{"formula": "BaSnTe3", "sg": "C2/m", "case": "119Sn Mössbauer spectrum", "xc": "r2SCAN+rVV10", "Sn Mössbauer isomer shift with respect to CaSnO3 or SnO2 [mm/s]": 1.92, "quadrupolar splitting for Sn [mm/s]": 0.75, "main component Vzz of the EFG tensor at Sn [×10²¹ V/m²]": -7.94, "electric field gradient asymmetry η at the tin nucleus": 0.96}
{"formula": "Ti5Al2C3 (0001) (R-3m) deposited on Pa (110) (I4/mmm)", "xc": "r2SCAN+rVV10", "ideal work of separation (W_sep) [J/m^2]": 3.57, "shortest nearest-neighbour distance across the interface [Å]": 3.12, "ΔΦ (Ti5Al2C3 relative to Pa) [eV]": 0.918}
{"formula": "AgZnPS4", "sg": "Pna21", "case": "N on S's site, site 4a at 0.11 0.75 0.33, in the growth that favours it most", "xc": "r2SCAN with HSE06 band edges", "remark": "further charges may be stable", "energy of defect formation with the Fermi level at the gap centre [eV]": 1.82}
{"formula": "CaPdF4", "sg": "I4/mcm, tetragonal", "xc": "r2SCAN+rVV10", "shear modulus [GPa]": 35, "E-modulus [GPa]": 94}
{"formula": "La3Cu3Bi4", "sg": "I-43d", "case": "interstitial H", "xc": "r2SCAN+rVV10, against HSE06's band edges", "depth of the deepest CTL from the closest band edge [eV]": 0.11, "EC − ED [eV]": 0.11, "formation energy of interstitial H⁺ with the Fermi level at the valence band maximum [eV]": 1.09}
{"formula": "Zr2SiN", "sg": "P63/mmc, hexagonal", "xc": "r2SCAN with the coupling to phonons", "Sommerfeld coefficient γ (r2SCAN, SOC-corrected where applicable) [mJ/(mol K²)]": 6.54}
{"formula": "3R-gallium monoselenide", "xc": "G₀W₀@r2SCAN, before the exciton", "calculated QP gap Eg (G₀W₀, no e–h interaction) [eV]": 2.07}
{"formula": "Li2FeAlO4", "sg": "C2221, orthorhombic", "xc": "r2SCAN+U", "theoretical density [g/cm^3]": 3.03, "formation energy ΔEcp relative to the most competing phases [meV per atom]": 44}
{"formula": "Gd4GeO8", "sg": "Pnma, orthorhombic", "xc": "r²SCAN", "ω_max [cm-1]": 769, "phonon band centre [cm-1]": 322, "Debye characteristic temperature from the first moment of the phonon spectrum [K]": 618, "maximum phonon gap [cm-1]": 73, "E_ZPE [meV per atom]": 59.9, "mass-specific isochoric heat capacity at 298 K [J g⁻¹ K⁻¹]": 0.311}
{"formula": "V3Mo2Al", "sg": "P4/mmm", "xc": "r²SCAN", "density of states at the Fermi energy [per eV per atom]": 0.65}
{"formula": "BaAgSi6", "sg": "P4/mmm", "xc": "PET-OMat-S (machine-learned potential)", "formation energy [eV per atom]": 0.1}
{"formula": "PbBiPO6", "sg": "P312, trigonal", "xc": "LDA", "second-order elastic constant C13 [GPa]": 68.62, "second-order elastic constant C33 [GPa]": 113.6, "second-order elastic constant C44 [GPa]": 44.93, "isotropic Poisson ratio (VRH)": 0.336, "aggregate compressional wave velocity VP [km/s]": 4.780, "aggregate shear-wave velocity VS [km/s]": 2.377}
{"formula": "C9H7N3OS", "sg": "P-1, triclinic", "xc": "r2SCAN+rVV10", "∂Eg/∂p [meV/GPa]": -95.5, "calculated band gap volume deformation potential [eV]": 1.09, "calculated rate of change of the minimum vertical gap with the natural logarithm of volume [eV]": 0.63, "bulk modulus of elasticity [GPa]": 11.4}
{"formula": "BaLa3LuSi3O13", "sg": "P21, monoclinic", "xc": "r²SCAN", "shear modulus [GPa]": 55, "E-modulus [GPa]": 144}
{"formula": "ZrTaSi2As2", "sg": "P4mm, tetragonal", "xc": "r²SCAN", "N_4d(EF) of Zr in states/(eV·Zr atom)": 0.41, "N_5d(EF) of Ta in states/(eV·Ta atom)": 0.37, "N_3p(EF) of Si in states/(eV·Si atom)": 0.11, "N_4s(EF) of As in states/(eV·As atom)": 0.018, "N_4p(EF) of As in states/(eV·As atom)": 0.16}
{"formula": "Cu6ZnAl5", "sg": "Immm, orthorhombic", "xc": "r²SCAN", "bulk modulus B0 [GPa]": 135}
{"formula": "La3Au3Sb4", "sg": "I-43d", "case": "(211) surface, ending in Au over 2 Sb", "xc": "r2SCAN+rVV10", "work function Φ [eV]": 4.7}
{"formula": "Ca2Zn3Si", "sg": "Fmmm, orthorhombic", "xc": "r²SCAN", "N_3d(EF) of Ca in states/(eV·Ca atom)": 0.59, "N_3d(EF) of Zn in states/(eV·Zn atom)": 0.008, "N_3p(EF) of Si in states/(eV·Si atom)": 0.46}
{"formula": "V4AlC3 MAX phase", "sg": "P63/mmc, hexagonal", "xc": "r²SCAN", "average net Bader charge per V atom [e]": 1.32, "average net Bader charge per Al atom [e]": -0.26, "average net Bader charge per C atom [e]": -1.67}
{"formula": "YTiNO2", "sg": "I212121", "xc": "GGA-PBEsol", "formation energy [eV per atom]": -2.8}
{"formula": "TaFe3", "sg": "Fm-3m", "xc": "r²SCAN", "NN Fe–Fe separation [Å]": 2.56, "dNN(Ta–Fe) [Å]": 2.56}
{"formula": "TaC (tantalum(IV) carbide)", "sg": "P63/mmc, hexagonal", "xc": "r²SCAN", "volume [Å3/atom]": 11, "lab value": "TaC (Fm-3m): volume = 11.04 Å³/atom (diffraction)"}
{"formula": "C2H6Zn", "sg": "P21/c, monoclinic", "case": "at 1 GPa", "xc": "DD-r2SCANH", "calculated band gap [eV]": 7.0}
{"formula": "amorphous Zr0.1667Si0.1667O0.6667", "case": "Cl_O center, arithmetic mean over sites", "xc": "HSE", "remark": "this method failed its lab check; a learned potential made the glass; the carrier often lies away from the defect", "(+/-) charge transition level above the VBM [eV]": 4.39, "(+/-) charge transition level below the CBM [eV]": 1.17}
{"formula": "Cs2CrS4", "sg": "Pnma, orthorhombic", "xc": "r2SCAN+rVV10", "volume [Å3/atom]": 31}
{"formula": "Nb3AsTe3", "sg": "P63/m", "xc": "r²SCAN", "average Nb vibrational frequency ωav [cm-1]": 172, "average As vibrational frequency ωav [cm-1]": 197, "average Te vibrational frequency ωav [cm-1]": 128}
{"formula": "K2UZrO6", "sg": "Fm-3m, cubic", "xc": "r2SCAN shifted to the HSE06 gap with spin–orbit coupling", "E_onset (direct absorption, α = 10/μm) [eV]": 4.49, "coefficient of direct absorption for 589 nm light [per μm]": 0.00, "ideal solar cell efficiency for a 0.5 μm thick absorber with direct absorption only [%]": 0.7}
{"formula": "LaMgAl", "sg": "P63mc, hexagonal", "xc": "r²SCAN", "dNN(Mg–Al) [Å]": 2.88, "dNN(La–Al) [Å]": 3.29}
{"formula": "LaAgIn3", "sg": "C2/m", "xc": "r²SCAN", "main component Vzz of the EFG tensor at La [×10²¹ V/m²]": -2.36, "electric field gradient asymmetry η at the lanthanum nucleus": 0.33, "La NQCC (absolute value) [MHz]": 11.8, "max. NQR freq. (La) [MHz]": 2.49, "main component Vzz of the EFG tensor at Ag [×10²¹ V/m²]": -1.24, "electric field gradient asymmetry η at the silver nucleus": 0.15}
{"formula": "Li4WO5", "sg": "P-1, triclinic", "case": "C_O center, on the 2i (0.37, 0.18, 0.96) site", "xc": "r2SCAN with HSE06 band edges", "remark": "further charges may be stable", "(4+/2+) charge transition level above the VBM [eV]": 2.62, "(4+/2+) charge transition level below the CBM [eV]": 2.44, "(2+/2-) charge transition level above the VBM [eV]": 2.96, "(2+/2-) charge transition level below the CBM [eV]": 2.10}
{"formula": "Ba3Zr2TiO9", "sg": "P-3m1, trigonal", "case": "holes in the valence band", "xc": "r2SCAN with spin–orbit coupling", "max. power factor/τ (T = 300 K) [×10¹⁰ W/(m K² s)]": 34, "max. power factor/τ (T = 600 K) [×10¹⁰ W/(m K² s)]": 58, "max. power factor/τ (T = 900 K) [×10¹⁰ W/(m K² s)]": 72}
{"formula": "ZnO (000-1) covered by Pd2As", "xc": "r2SCAN with HSE06 band edges", "remark": "this method failed its lab check", "electron injection barrier [eV]": 1.26, "hole injection barrier [eV]": 1.24}